Computed values

Sn4AuRb3 (Pmmn)
functional: HSE06
theoretical band gap: 0.91 eV

AlLi2LaO4 (C2/m), under 10 GPa
functional: HSE06@PBE
theoretical band gap: 4.19 eV

NbRuO4 (Cmmm), in the unit cell of VNbO4
functional: rSCAN
theoretical band gap: 0.00 eV

Cd3Ag2Cu7 (P-4m2)
functional: AM05
theoretical band gap: 0.00 eV

GaBP2 (P-4m2), at 1.5 GPa
functional: GW (G₀W₀@PBE)
theoretical band gap: 1.07 eV

rock-salt NaF, -1% [110] uniaxial strain
functional: GW (G₀W₀@PBEsol)
theoretical band gap: 10.66 eV
experiment: unstrained NaF (Fm-3m): band gap = 11.0 eV

ScOBr (P4/nmm)
functional: HSE06
theoretical band gap: 4.89 eV

ZnSiN2 (I-42d)
functional: HSE06
theoretical band gap: 4.59 eV

InSb2Se4Br (P3m1)
functional: HSE06
theoretical band gap: 0.82 eV
experiment: InSb2Se4Br (C2/m): band gap = 1.35 eV (UV-vis diffuse reflectance)

chalcopyrite-type ZnGeP2
functional: DD-RSH-CAM with spin-orbit coupling
theoretical band gap: 1.89 eV
experiment: band gap = 2.2 eV (chalcopyrite, 298 K)

K4PtTeSe4 (Pmmm)
functional: HSE06
theoretical band gap: 1.37 eV

Fe3CaO5 (C2/m)
functional: r2SCAN
theoretical band gap: 0.00 eV

Bi2O3 (Pnma)
functional: HSE06
theoretical band gap: 3.06 eV
experiment: Bi2O3 (phase not stated): band gap = 2.8 eV (n-type)

In2ZnSe4 (I-4)
functional: HSE06 with spin-orbit coupling
theoretical band gap: 1.83 eV
experiment: band gap = 1.82 eV (defect chalcopyrite, photoelectric)

B1 BaS, biaxial ε∥ = +1%, (001) plane
functional: GW (G₀W₀@PBE)
theoretical band gap: 3.55 eV
experiment: unstrained BaS (rock salt, Fm-3m): band gap = 3.8 eV (indirect)

Ga2Be2Li3F13 (P3)
functional: r2SCAN
theoretical band gap: 7.43 eV